DFT results

Crystal & Space group & System & Functional & Result & experiment \\
\hline
trigonal Ba2Tl3Sn & P3m1, No. 156 & - & r2SCAN & total magnetic moment per atom 0.00 μB/atom & - \\
tetragonal LiBSiO4 & I-4, No. 82 & - & HSEsol & calculated bandgap energy 8.38 eV & - \\
tetragonal PrBi2O4I & P4/mmm, No. 123 & - & PBE & cell volume per atom 19.9 Å³/atom & volume = 18.94 Å³/atom (diffraction) \\
monoclinic YCCl & C2/m, No. 12 & - & r2SCAN+rVV10 & mass density 3.82 g cm⁻³; signed distance to the hull of all other phases (positive above) 17 meV/atom & - \\
monoclinic PdTa2S6 & C2/m, No. 12 & - & r2SCAN+rVV10 & cell volume per atom 19.5 Å³/atom & volume = 19.25 Å³/atom (diffraction) \\
rhombohedral ordered GaTe0.5Se0.5 & R3m, No. 160 & nanosheet, N = 2 layers & LDA & energy of cleavage 0.18 J/m2 & - \\
tetragonal BaWO4 & I-42m, No. 121 & - & HSE06 & calculated bandgap energy 6.40 eV & - \\
monoclinic Al2Ga2P3As & Pm, No. 6 & under an applied pressure of 0.5 GPa & GLLB-SC & calculated lowest direct bandgap 2.272 eV & - \\
orthorhombic FeNbCl8 & Cmcm, No. 63 & - & r2SCAN+U+rVV10 & maximum on-site magnetic moment 3.85 μ_B; μ_0M_s 0.00 T; magnetic energy difference ΔE = E_other − EFM (lowest-energy other order) -6 meV per magnetic atom & - \\
orthorhombic VPtSi & Pnma, No. 62 & nonmagnetic calculation & r2SCAN & mass density 10.84 g cm⁻³; cohesive energy (E_coh) 5.67 eV atom⁻¹; density of states at the Fermi level 0.66 per eV per atom & - \\
β-PbF2 & - & under an applied pressure of 20 GPa & PET-OMAD-S (machine-learned potential) & G_VRH 17.43 GPa; E_Hill 50.53 GPa; C11 190.7 GPa; C12 154.6 GPa; C44 17.01 GPa; Poisson's ratio (Voigt–Reuss–Hill average) 0.450 & PbF2 (cubic, Fm-3m) at ambient pressure: C12 = 47.2 GPa (single crystal, 300 K); PbF2 (fluorite, Fm-3m) at ambient pressure: shear modulus = 22.43 GPa (298 K, Hill average of single-crystal elastic constants, resonance), C11 = 88.8 GPa (single crystal), C44 = 24.54 GPa (single crystal); PbF2 (β, Fm-3m) at ambient pressure: Young's modulus = 60.6 GPa, Poisson's ratio = 0.33 \\
CaBeSi & P63/mmc & - & r2SCAN+rVV10 & shear modulus of elasticity 58.4 GPa; tensile modulus 136 GPa & - \\
monoclinic CoFe3O6 & Cm, No. 8 & - & r2SCAN+U & maximum on-site magnetic moment 3.90 μ_B; magnetic energy difference ΔE = E_other − EFM (lowest-energy other order) -271 meV per magnetic atom & - \\
Cs5Co2O7 & Fmm2 & - & r2SCAN+U & mass density 4.30 g cm⁻³ & - \\
tetragonal Tl2PtBr4 & P4/mmm, No. 123 & - & r2SCAN & mass density 6.30 g cm⁻³; signed distance to the hull of all other phases (positive above) 16 meV/atom; cohesive energy (E_coh) 2.89 eV atom⁻¹ & - \\
Hf2CS MAX phase & P63/mmc & - & PBE & ΔEf -1.32 eV atom⁻¹ & - \\